Formula	Space group	System	measured	Functional	Calculated band gap [eV]
Ba2LaAcO4Cl2	Amm2	-	-	hybrid DFT (HSE06)	4.50
SrScAlTiO6	P21/c, #14	-	-	hybrid DFT (HSE06)	5.92
ZnC2O4·4H2O	P3121, #152	-	-	hybrid DFT (HSE06)	5.21
Li3GdS3	P-31m, #162	-	-	hybrid DFT (HSE06)	3.74
K4OF2	Pbam	-	-	hybrid DFT (HSE06)	3.20
La2Zr2O5Te2(101) surface	I4/mmm, #139	12.2 Å thick layer	-	hybrid DFT (HSE06)	1.58
CaLaMnRuO6	Pc	-	-	hybrid DFT (HSE06)	0.84
(SOF3)(AsF6)	Pnma, #62	-	-	hybrid DFT (HSE06)	7.33
Rh2Pd7	Fmmm, #69	-	-	OFR2	0.00
C3H7NO2S	P212121	-	optical gap = 4.62 eV (powder, UV transmission in KBr pellet)	DFT (LDA)	4.50
Mg2Ga2AlVS6Se2	Cm, #8	-	-	hybrid DFT (HSE06)	2.24
ordered Mg0.2Zn0.8S0.6Te0.4	R3m, #160	-	-	DFT (r2SCAN)	0.84
Y2MnRe3Al4C2	Fmmm, #69	-	-	AM05	0.00
Sr2Ca2IrO6	C2	-	-	hybrid DFT (HSE06)	1.28
rock-salt zinc monoxide	-	uniaxially strained by -1.5% along [111], zero transverse strain	unstrained ZnO (wurtzite, P63mc): band gap = 3.4 eV (300 K)	hybrid DFT (HSE06)	2.82
orthorhombic bismuth metasilicate	Cmc21, #36	[001], [010] shear strain component = +3.6%	-	DD-RSH-CAM+SOC	4.67